Computed values

- P-421c Pd4S(001) on R-3c Al2O3(11-23): r2SCAN+rVV10 (remark: this method failed a lab check: work of separation) work of separation 1.81 J/m²
- rhombohedral lanthanum aluminate, F substituting for O complexed with an Al-site vacancy: HSE06 (remark: the host may rearrange around F_O–v_Al(0); a level of F_O–v_Al may be missing) binding energy (positive if they attract) (between neutral defects) 5.25 eV
- aluminum gallium sulfide AlGaS$_{5}$ [I$\bar{4}$]: PBEsol computed band gap 2.0 eV
- NaSmSe2 [R-3m]: r2SCAN and r2SCAN+rVV10 electronic permittivity 5.60, ionic permittivity 8.17, refractive index 2.37, birefringence 0.309, reflectance below the gap 0.165, electronic polarisability 15.1 Å³ per formula unit
- C$_{8}$H$_{18}$N$_{2}$O$_{4}$ [C2/m]: r2SCAN+rVV10 shifted to the HSE06 gap refractive index at long wavelengths 1.56, electronic permittivity 2.44, refractive index at 589 nm 1.57, birefringence at long wavelengths 0.119, birefringence at 589 nm 0.126, Abbe number 69
- intermetallic Ni$_{2}$TiSn [Fm$\bar{3}$m]: r2SCAN unscreened plasma energy of free electrons 3.76 eV, lowest plasmon 15.40 eV, sunlight absorbed by an opaque piece 51 %, daylight through a 10 nm film 26 %, mean interband ε2 from 800 to 2500 nm 21
- zinc blende gallium arsenide, O in an interstitial position: r2SCAN with HSE06 band edges (remark: further charges may be stable) transition level above valence band (0/-2) 1.10 eV, transition level below conduction band (0/-2) 0.25 eV
- neodymium nickel boride Nd$_{3}$Ni$_{13}$B$_{2}$ [P6/mmm]: BEEF-vdW volume 14 Å³/atom; vs experimental value: volume 13.14 Å³/atom (diffraction)
- intermetallic ScIrGa$_{4}$Al [P4/mmm]: r2SCAN shear modulus 51.0 GPa, Young's modulus 132 GPa, Poisson ratio 0.30, density 7.59 g/cm³, hydrostatic bulk modulus 110 GPa, universal anisotropy index 0.52
- CsLuSi$_{4}$Te$_{10}$ [I$\bar{4}$], B substituting for Si: r2SCAN, against HSE06's band edges defect's donor level, below the conduction-band bottom 1.93 eV, defect's acceptor level, above the valence-band top 0.85 eV, defect's deepest level, from the nearer band edge 0.85 eV
- silver tetraiodomercurate [P$\bar{4}$2m], Na substituting for Hg: r2SCAN+rVV10 with HSE06 band edges (remark: further charges may be stable) transition level above valence band (0/-1) 0.05 eV, transition level below conduction band (0/-1) 1.98 eV
- magnesium selenide MgSe$_{2}$ [Pnnm]: PBEsol shear modulus (Hill average) 22.88 GPa, Young's modulus (Hill average) 60.00 GPa, Poisson's ratio (Hill average) 0.311, longitudinal speed of sound in a polycrystal 4.344 km/s, transverse speed of sound in a polycrystal 2.274 km/s